Calculated properties

According to DFT-r2SCAN, BiAlO3 (R3m) has a volume of 11.2 A^3/atom.

According to DFT-r2SCAN, Ge₂Pd₃Y₂ (C2/m) has an imaginary part of the dielectric constant due to interband transitions at 3 eV of 13 and an imaginary part of the dielectric constant due to interband transitions at 5 eV of 7.3.

At the r2SCAN+U level, MnO₆Pb₂Te (Fm3̄m) shows a 6s orbital population per Pb atom (occupied states) of 1.9, an occupied Pb 6s band centre relative to the VBM of -7.28 eV, a 6p orbital population per Pb atom (occupied states) of 0.9, an occupied Pb 6p band centre relative to the VBM of -4.46 eV, a 3d orbital population per Mn atom (occupied states) of 5.1 and an occupied Mn 3d band centre relative to the VBM of -2.65 eV.

At the r2SCAN+rVV10 level, AlBaCl₅ (C2/c) shows an energy offset between the first and second valence bands of 0.00 eV.

At the CCSD(T) embedded in RPA+ level, Be interstitial migration in gallium arsenide (q=+2) (remark: The region's orbitals weren't clearly set apart from the rest in both structures, so the two regions may not be alike) shows a 3D migration barrier of 0.75 eV.

At the DFT-r2SCAN level, the beta-AuTi₃ (100) surface (terminated by Ti₂Au over Ti) shows a work function of 4.35 eV.

According to DFT-HSE06, the brannerite-type copper metavanadate (111) surface (C2/m) (terminated by O over 2 O, from the bulk band edges) has a surface EA of 5.35 eV.

At the DFT-r2SCAN level, AsPd₅Sb (P4/mmm) shows an imaginary part of the dielectric constant due to interband transitions at 3 eV of 12 and an imaginary part of the dielectric constant due to interband transitions at 5 eV of 6.3.

According to DFT-r2SCAN, BeO (P63/m) (at 300 K) has a lattice contribution to the thermal conductivity along a within one grain of size 100 nm of 20 W m-1 K-1, a phonon thermal conductivity in the b direction inside one 100 nm grain of 20 W m-1 K-1 and a lattice thermal conductivity κ_L of an individual 100 nm crystallite along the c axis of 66 W m-1 K-1.

At the BEEF-vdW level, Ta4Ir (I4/m) shows a DOS near E_F (about ±0.2 eV) of 0.612 states/eV per atom.

According to PBE+D3, L12 Rh₃Ta has a lattice constant a of 3.856 Å. Measurements on it find a = 3.86 Å.

At the r2SCAN+rVV10 level, C₃H₅N₃O₅Sr (Ima2) shows a principal EFG component V_zz at the Sr site of -3.71 ×10²¹ V/m², an electric field gradient asymmetry η at the strontium nucleus of 0.70, an unsigned quadrupole coupling constant (QCC) of Sr of 27.4 MHz and a highest Sr NQR frequency of 4.37 MHz.

According to r2SCAN with HSE06 band edges, the Mg vacancy in magnesium sesquicarbide (C2/m) (at the chemical potential limit most favorable to the defect) (remark: further charges may be stable) has a midgap formation energy of 2.10 eV.

According to r2SCAN+rVV10, C₁₂H₁₂O₄ (C2/m) has an electron effective mass for density of states calculations of 6.7 m0, an electron effective density of states (Nc) at 300 K of 4.4e+20 cm⁻³, a splitting between the lowest and second-lowest conduction bands of 0.32 eV, a m_h* of 9.6 m0, a m_h* (DOS) of 11 m0 and a hole effective density of states (Nv) at 300 K of 9.7e+20 cm⁻³.

According to r2SCAN with HSE06 band edges, the ZrSi₂/Si(001) contact, with Pd segregation (remark: this method failed its lab check) has an electron injection barrier of 0.34 eV and a hole injection barrier of 0.77 eV.

At the r2SCAN+U+rVV10 level, CH7ClCuN2O6 (Pnma) shows a heat of formation of -0.53 eV per atom.